1. BaVO3 [R-3m]: r2SCAN meta-GGA density 5.94 g/cm^3, E_compound − E_competing phases 59 meV/atom, cohesive energy per atom 6.02 eV atom⁻¹, electronic density of states at the Fermi level N(E_F) 0.16 per eV per atom
2. trigonal FeCo9Pd2 [P3m1]: GGA-PBEsol density 9.771 g/cm^3, avg. NN distance r_NN 2.445 Å, unit cell dimension a 2.536 Å, unit-cell parameter c 24.39 Å, mean Pd-site bond distance (CN = 12) 2.587 Å
3. Sb-Te glass (41 at.% Te, balance Sb): r²SCAN+rVV10 (remark: a learned potential made the glass) density 5.991 g/cm^3, tensile modulus 23.802 GPa, average coordination number 2.767, avg. bond length 2.898 Å, formation energy 0.047 eV atom⁻¹
4. tetragonal Si2(CN2)N2 [P42/m]: r2SCAN meta-GGA density 1.60 g/cm^3, E_compound − E_competing phases 163 meV/atom, cohesive energy per atom 5.84 eV atom⁻¹
5. CdGeO3 perovskite [Pnma]: r2SCAN meta-GGA density 7.480 g/cm^3, avg. NN distance r_NN 1.975 Å, unit cell dimension a 5.290 Å, cell length b 7.465 Å, unit-cell parameter c 5.240 Å, mean Ge-site bond distance (CN = 6) 1.919 Å; vs measured: a = 5.261, b = 7.426, c = 5.211 Å (diffraction, on the paper's own axes); CdGeO3 (diopside type, C2/c): density = 5.7 g/cm³ (direct density measurement)
6. BiMgSe2I [C2/m]: r2SCAN meta-GGA density 5.99 g/cm^3, E_compound − E_competing phases 2 meV/atom, cohesive energy per atom 2.95 eV atom⁻¹
7. silicon boron potassium oxide glass (Si0.55B0.38K0.07O1.705): r²SCAN+rVV10 (remark: a learned potential made the glass) density 2.095 g/cm^3, tensile modulus 38.446 GPa, mean cation coordination number 3.872, avg. bond length 1.722 Å, formation energy -2.786 eV atom⁻¹
8. hexagonal Ti2Be3Ga [P63/mmc]: r2SCAN meta-GGA density 4.42 g/cm^3, E_compound − E_competing phases -8 meV/atom, cohesive energy per atom 4.28 eV atom⁻¹, electronic density of states at the Fermi level N(E_F) 0.42 per eV per atom